Computed values

rock salt ScN was studied in PBEsol (remark: without LO-TO splitting), where its ω_max(Γ) equals 305 cm-1. Measurements on ScN (Fm-3m) find a highest zone-centre phonon of 340.7 cm⁻¹ (film, spectroscopic ellipsometry).
Within r2SCAN, TaCuCl6 (R-3) (remark: without LO-TO splitting) is found to have an ω_max(Γ) of 374 cm-1.
cubic BiLi3 (Fm-3m) (-1.5% strain applied along the [111] axis) was studied in PBEsol (remark: without LO-TO splitting), where its ω_max(Γ) equals 341 cm-1.
An atomically thin sheet of ordered AlSe0.5S0.5 was studied in PBE (remark: without LO-TO splitting), where its ω_max(Γ) equals 469 cm-1.
ordered AlP0.5As0.5 (P-4m2) was studied in PET-OMAD-S (machine-learned potential) (remark: without LO-TO splitting), where its ω_max(Γ) equals 437 cm-1.
Rb2GeI2Br2 (Fmm2) was studied in r²SCAN+rVV10 (remark: without LO-TO splitting), where its ω_max(Γ) equals 99 cm-1.
Within rVV10, Bi2Ca2Te5 (P-3m1) (remark: without LO-TO splitting) is found to have an ω_max(Γ) of 189 cm-1.
marcasite-type OsP2 (Pnnm) was studied in r2SCAN (remark: without LO-TO splitting), where its ω_max(Γ) equals 538 cm-1.
Within PBEsol, Ga2Sr (P6/mmm) (remark: without LO-TO splitting) is found to have an ω_max(Γ) of 224 cm-1.
Within PET-OMAD-S (machine-learned potential), B2 TlMg (remark: without LO-TO splitting) is found to have an ω_max(Γ) of 151 cm-1.
alpha′-InAg3 (at 5 GPa) was studied in PET-OMAD-S (machine-learned potential) (remark: without LO-TO splitting), where its ω_max(Γ) equals 178 cm-1.
Within PET-OMAD-S (machine-learned potential), cubic Mg2Ge (remark: without LO-TO splitting) is found to have an ω_max(Γ) of 249 cm-1.